According to DFT-r2SCAN, orthorhombic NbPdZn [Cmcm, #63] has a plasma energy of 5.42 eV, an RMS Fermi velocity of 6.13 ×10⁵ m/s, a resistivity–mean free path product (ρλ) of 11.9 ×10⁻¹⁶ Ω m², a smallest principal plasma frequency of 4.30 eV, a largest principal value of ωp of 5.96 eV and a ρ × λ (best axis) of 10.2 ×10⁻¹⁶ Ω m². At the DFT-r2SCAN level, tetragonal Ir2FeAl [P4/mmm, #123] shows a density of electronic states at εF of 0.27 per eV per atom. According to DFT-r2SCAN, hexagonal Zr2Fe3Ga [P63/mmc, #194] has a density of electronic states at εF of 0.80 per eV per atom. At the DFT-r2SCAN level, CaCo2Zn [R3m] shows an ε2 at 0.5 eV excluding the intraband (Drude) term of 56, an ε2 at 0.75 eV excluding the intraband (Drude) term of 30, an ε2 at 1 eV excluding the intraband (Drude) term of 17, an ε2 at 1.25 eV excluding the intraband (Drude) term of 15, an ε2 at 1.5 eV excluding the intraband (Drude) term of 16 and an ε2 at 2 eV excluding the intraband (Drude) term of 16. According to DFT-r2SCAN, monoclinic V3W4Mo4 [C2/m, #12] has a C44 of 133 GPa, a C55 of 137 GPa, a C66 of 117 GPa, a C15 of 20.3 GPa, a C25 of -26.1 GPa and a C35 of 6.3 GPa. According to DFT-r2SCAN, tetragonal Ruddlesden-Popper Sr3Hf2O7 [I4/mmm, #139] (remark: has imaginary modes) has a min. phonon freq. (imag. as negative) of -137 1/cm, a phonon cutoff frequency of 863 1/cm and a maximum ωLO(Γ) of 752 1/cm. According to HSE06+SOC, monoclinic AgCdGaTe3 [Cm, #8] has a Seebeck coefficient at zero doping and T = 300 K of -499 μV/K, a Seebeck coefficient at zero doping and T = 600 K of -281 μV/K and a Seebeck coefficient at zero doping and T = 900 K of -199 μV/K. According to DFT-r2SCAN, a (001)-oriented surface of tetragonal ordered Zr2.5Ti0.5Zn2 [P4/mmm, #123] (Zr-terminated, with Ti beneath) has a work function φ of 3.21 eV. According to DFT-r2SCAN, monoclinic Ta32N3 [P2/m, #10] has an average volume of tantalum atoms by Bader partitioning of 17.6 Å^3 and an average volume of nitrogen atoms by Bader partitioning of 10.0 Å^3. According to HSE06+SOC, nevskite (BiSe) has a thermopower of the undoped material at 300 K assuming DOS-proportional scattering of -48 μV/K, a thermopower of the undoped material at 600 K assuming DOS-proportional scattering of -60 μV/K and a thermopower of the undoped material at 900 K assuming DOS-proportional scattering of -52 μV/K. At the DFT-r2SCAN level, BaMoO4 [Pnma] shows an E_form of -2.72 eV/atom. When BaMoO4 (I41/a) is measured, the formation enthalpy is -373.8 kcal/mol, or -2.702 eV/atom (298 K). At the r2SCAN+SOC level, holes in C16H6O8Pb2 [C2/m] shows a thermopower S with 1e+18 carriers/cm³ at 900 K of 688 μV/K, a thermopower S with 1e+19 carriers/cm³ at 900 K of 490 μV/K, a thermopower S with 1e+20 carriers/cm³ at 900 K of 291 μV/K and a thermopower S with 1e+21 carriers/cm³ at 900 K of 91 μV/K. At the r2SCAN+rVV10 level, F-43m NiMnSb(110) on Cm ScAl3N4(010) [wurtzite (11-20)] shows a shortest interatomic distance across the interface of 1.92 Å and an interface dipole Δ of 1.03 eV. According to DFT-r2SCAN, Pd8GaSi2 [C2/m] has an occupation n_3p per Si atom of 2.6 and a centre of gravity of the occupied Si 3p states with respect to the Fermi energy of -4.70 eV. According to PBE0, trigonal Cs3Sb2Br9 [P-3m1, #164] has a calculated VBM–CBM gap of 3.21 eV. In experiments on Cs3Sb2Br9 (P-3m1), the optical gap is 2.52 eV (powder, absorption edge). At the DFT-r2SCAN level, LaRh5SbP2 [P4/mmm] shows a calculated band gap with SOC of 0.00 eV.